Calculated properties

formula & symmetry & case & functional & remark & result & expt. \\
\hline
Pm-3n Nb$_3$Sn(100)/Fm-3m YN(100) stack & - & - & r²SCAN+rVV10 & this method failed a lab check: work of separation & work of separation 1.91 J m⁻² & - \\
C8H4Br2O2 & C2/c & - & r²SCAN+D3(BJ) & - & calculated E$_{gap}$ 3.82 eV & - \\
NpF4 & C2/c & - & r²SCAN+U & - & ΔE$_{hull}$ 0.0 meV per atom; density ρ 6.79 g/cc & density 6.8 g/cm³ (monoclinic, ZrF4 type) \\
MoVTe4 & P-3m1 & +1% biaxial strain in the (0001) plane & r²SCAN+rVV10 & - & out-of-plane strain ε$_⊥$ for the (0001) orientation -0.550 % & - \\
UThRb$_2$S$_6$ & P2$_1$/c & - & r²SCAN+rVV10 & - & Th quadrupolar coupling constant C$_Q$ (absolute value) 86.6 MHz; highest NQR transition frequency for Th 24.0 MHz; U-site V$_{zz}$ 1.09 ×10²¹ V/m²; η of the EFG at U 0.73 & - \\
AgThAsO & P4/nmm & - & MS1 & - & density of states N(E) averaged over approximately E$_F$ ± 0.4 eV 0.025 states/eV per atom & - \\
Sn$_5$RhLa$_3$ & P-62m & - & DFT-r2SCAN & - & mean ε2 over 800–2500 nm (interband only, no Drude term) 31 & - \\
Ruddlesden-Popper Zn$_2$K$_3$F$_7$ & - & substitutional S on the F site (S$_\text{F}$), site 4e at 0 0 0.31, in the growth that favours it most & r²SCAN with HSE06 band edges & further charges may be stable & defect formation energy at the valence band maximum (q = 0) 2.49 eV; defect formation energy at the valence band maximum (q = -1) 5.85 eV & - \\
Na$_3$BrI$_2$ & I4/mmm & (110) slab, 12.6 Å film & DFT-HSE06 & - & calculated E$_{gap}$ 4.83 eV & - \\
Nb3Ir & Pm-3n & - & DFT-r2SCAN & - & Debye temperature θ$_D$ 397 K & Debye temperature 409 K (polycrystal, calorimetric, low-temperature specific heat) \\
tritin tetroxide & P4$_2$/mbc & at 600 K & DFT-r2SCAN & - & Λ$_{median}$ of heat-carrying phonons 40 nm; v$_{median}$ of heat-carrying phonons 2.2 km/s; median lifetime of heat-carrying phonons 14 ps & - \\
PtGeS & Pca2$_1$ & - & DFT-r2SCAN & - & S rms displacement from equilibrium along a, ⟨u_a²⟩^(1/2), at 298 K 0.063 angstrom; root-mean-square displacement of sulfur atoms along b at 298 K 0.063 angstrom; rms vibrational amplitude of sulfur in the c direction at 298 K 0.064 angstrom & - \\
Nb3Te on 4H-SiC(0001) & - & - & DFT-r2SCAN & - & specific interfacial energy 1.66 J m⁻² & - \\
Pd$_2$MgCa$_2$ & P4/mbm & - & DFT-r2SCAN & - & DOS at E$_F$ 0.40 per eV per atom & - \\
IrRh$_3$Ca$_2$P$_4$ & P-4m2 & - & DFT-r2SCAN & - & ΔH$_f$ -0.99 eV/atom & - \\
Al$_9$Ni$_2$Ba & P6/mmm & - & DFT-r2SCAN & - & phonon cutoff frequency 460 1/cm; average phonon frequency 226 1/cm; Debye temperature from the mean lattice vibrational frequency 433 K; widest phononic band gap 119 1/cm; vibrational zero-point energy 41.9 meV per atom; heat capacity per unit mass at constant volume and 298 K 0.539 J g⁻¹ K⁻¹ & - \\
Ti3Al4C6 & R-3m & - & DFT-r2SCAN & - & ρ × λ (worst axis) 482 ×10⁻¹⁶ Ω m² & - \\
CuNi$_3$La$_2$P$_4$ & P-4m2 & - & DFT-r2SCAN & - & La-site V$_{zz}$ -1.07 ×10²¹ V/m²; η of the EFG at La 0.01; La quadrupolar coupling constant C$_Q$ (absolute value) 5.33 MHz; highest NQR transition frequency for La 1.14 MHz; Cu-site V$_{zz}$ 1.03 ×10²¹ V/m²; η of the EFG at Cu 0.00 & - \\
β-krypton difluoride & - & - & DFT-r2SCAN & - & net magnetic moment μ 0.00 μB per atom & - \\
MgS & R3m & - & DFT-r2SCAN & - & mean on-site force constant Φ$_{ii}$ of Mg 113 N/m; mean on-site force constant Φ$_{ii}$ of S 126 N/m & - \\
Ga$_5$Pd$_2$Mg$_5$ & C2/m & - & DFT-r2SCAN & - & ρ × λ (worst axis) 19.3 ×10⁻¹⁶ Ω m² & - \\
AlInLa$_2$O$_6$ & P2$_1$/c & - & DFT-r2SCAN & - & elastic modulus c$_{44}$ 97.1 GPa; elastic modulus c$_{55}$ 88.7 GPa; elastic modulus c$_{66}$ 77.9 GPa; elastic modulus c$_{15}$ 0.7 GPa; elastic modulus c$_{25}$ 11.3 GPa; elastic modulus c$_{35}$ -14.1 GPa & - \\
ZnO$_2$F$_2$ & P2/c & - & DFT-HSE06 & - & calculated E$_{gap}$ 4.82 eV & - \\
BaSeSO$_6$ & R3 & -0.8% biaxial strain in the (0001) plane & rVV10 & - & lowest optical phonon frequency at Γ (imaginary shown as negative) 68.27 1/cm & - \\